Comparing methods with experiment: lattice constant c

Nb2InC MAX phase (P63/mmc): experiment: 14.37 Å (X-ray diffraction) | calculated: r2SCAN 14.45 Å; PBE 14.49 Å; PBEsol 14.33 Å
KBe2BO3F2 (R-3c): experiment: 37.487 Å (291 K, diffraction); 37.524 Å (298 K, diffraction) | calculated: PBEsol 37.6 Å; r2SCAN 36.86 Å
GdCo3B2 (P6/mmm): experiment: 3.02 Å (X-ray diffraction) | calculated: LDA 2.93 Å; PBEsol 2.965 Å
YNi5 (P6/mmm): experiment: 3.967 Å (hexagonal); 3.961 Å (CaCu5 type) | calculated: PBE 3.961 Å; PBEsol 3.901 Å
K2ZnF4 (I4/mmm): experiment: 13.05 Å (K2NiF4 type); 13.11 Å (298 K, powder X-ray diffraction); 13.109 Å (K2NiF4 type) | calculated: r2SCAN 13.04 Å; PBEsol 12.99 Å; HSE06 13.14 Å
hexagonal LuSi2: experiment: 4.05 Å (AlB2 type); 4.04 Å (diffraction) | calculated: PBE 3.782 Å
ErCuAl (P-62m): experiment: 4.003 Å (Fe2P type) | calculated: PBEsol 3.961 Å
SrPtSi3 (I4mm): experiment: 9.889 Å (X-ray powder diffraction) | calculated: r2SCAN 9.885 Å; PBEsol 9.825 Å
Mn3TeO6 (R-3): experiment: 10.673 Å (rhombohedral, ceramic, hexagonal setting, diffraction); 10.673 Å (293 K, diffraction) | calculated: PBE+U 10.85 Å; PBEsol 10.69 Å; r2SCAN 10.67 Å
Sr3NiPtO6 (R-3c): experiment: 11.155 Å (K4CdCl6-derived rhombohedral, ceramic, hexagonal setting, x-ray diffraction); 11.2 Å (K4CdCl6-type, hexagonal setting, 300 K, powder X-ray diffraction) | calculated: r2SCAN 11.2 Å; PBEsol 11.21 Å
U2Pd2Sn (P4/mbm): experiment: 3.785 Å (X-ray diffraction) | calculated: PBEsol 3.815 Å
TbTlS2 (R-3m): experiment: 22.37 Å (alpha-NaFeO2 type) | calculated: PBEsol 22.07 Å
L10 IrMn: experiment: 3.643 Å (diffraction) | calculated: PBE 3.61 Å; r2SCAN 3.582 Å
Bi2MnTe4 (R-3m): experiment: 40.741 Å; 40.912 Å (single crystal, single-crystal X-ray diffraction); 40.915 Å (powder X-ray diffraction refinement) | calculated: MS2 41.22 Å; HSE06 42.82 Å; PBEsol 40.38 Å; PBE0 42.86 Å; LDA 39.83 Å; r2SCAN 42.74 Å; PBE 42.77 Å; LAK 43.43 Å
tetragonal CsAuCl3 perovskite: experiment: 10.87 Å (tetragonal perovskite superlattice); 10.89 Å (K7_6); 10.88 Å (tetragonal distorted perovskite, powder X-ray diffraction) | calculated: r2SCAN+D4 10.9 Å; LDA 10.5 Å; PBE 11.3 Å; r2SCANh 10.97 Å; r2SCAN0 10.96 Å; HSE06 11.14 Å; PBE0 11.2 Å; rVV10 10.88 Å
Ti5RhSb2 (I4/mcm): experiment: 5.314 Å | calculated: r2SCAN 5.22 Å